compound & symmetry & system & functional & bulk modulus [GPa] & measured \\
\hline
GePdTi & F$\bar{4}$3m & - & PET-OMat-S+D3(BJ) (machine-learned potential) & 153 & - \\
Mo$_{3}$Nb & Cmmm & - & r2SCAN meta-GGA & 247 & - \\
MoNiP$_{2}$ & P6$_{3}$/mmc & - & r2SCAN meta-GGA & 200 & - \\
N$_{4}$Sc$_{3}$Ti & Pm$\bar{3}$m & - & DFT (PBEsol) & 234 & - \\
defect chalcopyrite cadmium thioaluminate & I$\bar{4}$ & - & PET-OMAD-S (machine-learned potential) & 41 & bulk modulus = 44.6 GPa (powder, high-pressure X-ray diffraction) \\
TaP (tantalum phosphide) & Fdd2 & - & PET-OMAD-S (machine-learned potential) & 202 & TaP (I41md): bulk modulus = 225 GPa (synchrotron XRD in a diamond anvil cell) \\
CuPt-ordered AsIn$_{2}$P & - & - & PET-OMAD-S (machine-learned potential) & 59 & - \\
BCa$_{3}$N$_{3}$ & P4/mmm & -3.6% equibiaxial strain in (001) & DFT (PBEsol) & 108 & - \\
CuNiSi & P$\bar{6}$2m & - & r2SCAN meta-GGA & 176 & - \\
rock-salt rubidium fluoride & - & - & DFT (PBE) & 25 & bulk modulus = 28 GPa (single crystal, from single-crystal elastic constants) \\
rock-salt rubidium iodide & - & pressurized to 1 GPa & DFT (PBEsol) & 16 & RbI (Fm-3m) at ambient pressure: bulk modulus = 10.6 GPa (300 K) \\
MoNTi & I$\bar{4}$m2 & - & DFT (PBEsol) & 238 & - \\
Cs2NiO2 & Immm & no spin & r2SCAN+rVV10 & 65 & - \\
GaGdLi & P$\bar{6}$2m & - & r2SCAN meta-GGA & 49 & - \\
Ti5PdSb2 & P-4m2 & - & r2SCAN meta-GGA & 134 & - \\
GeSn & F$\bar{4}$3m & +3% equibiaxial strain in (001) & DFT (PBEsol) & 45 & - \\
Nb12SnGeSb2 & Fm-3 & - & r2SCAN meta-GGA & 178 & - \\
Nb$_{2}$TaW & Fm$\bar{3}$m & - & DFT (PBEsol) & 221 & - \\
B$_{3}$Li$_{2}$N$_{3}$Se & P321 & - & r2SCAN meta-GGA & 67 & - \\
2H-tin disulfide & - & -1% equibiaxial strain in (0001) & PBE+D3(BJ) & 38 & SnS2 (berndtite, P-3m1): bulk modulus = 29 GPa (single crystal, isothermal, linear P-V fit to 5 GPa, static compression) \\
EuLi$_{2}$N$_{2}$ & P$\bar{3}$m1 & - & r2SCAN meta-GGA & 97 & - \\
CoO2H & Pnnm & - & DFT (PBE) & 231 & - \\
GdN$_{2}$Ti & R$\bar{3}$m & - & r2SCAN meta-GGA & 215 & - \\
AgAl$_{3}$ & P$\bar{6}$m2 & - & DFT (PBEsol) & 92 & - \\